| compound | symmetry | system | experiment | theory | cell volume per atom [Å3/atom] |
|---|---|---|---|---|---|
| As2CuSb | I-42d, no. 122 | - | - | HSE06 | 24.3 |
| IrLaNi | C2/m, no. 12 | - | - | r2SCAN | 18.8 |
| Cd4InLi8SbSn2Te16 | P-4m2, no. 115 | - | - | r2SCAN+rVV10 | 32.3 |
| Fe2Rh3Sr | P6/mmm, no. 191 | - | - | r2SCAN | 17.2 |
| Ag5F2O4P | Amm2, no. 38 | +3% uniaxial deformation along [100] | - | HSE06 | 14.6 |
| Si3GeO8 | Pmmm | - | - | PET-OMat-S (machine-learned potential) | 8.5 |
| Cu2O3Ti | C2/m, no. 12 | - | - | r2SCAN | 14.1 |
| Pt3SSn | Pm-3m, no. 221 | - | - | r2SCAN | 19.2 |
| O6Pt2V | C2/m, no. 12 | - | - | r2SCAN+U | 11.0 |
| GePt | P213, no. 198 | - | GePt (Pnma): volume = 16.08 Å³/atom (diffraction) | r2SCAN | 16.5 |
| Ti2Nb2Ru | I4/mmm | - | - | PBEsol | 15.8 |
| MgPb3Se4 | I4/mmm, no. 139 | - | - | MACE-MPA-0 (machine-learned potential) | 28.2 |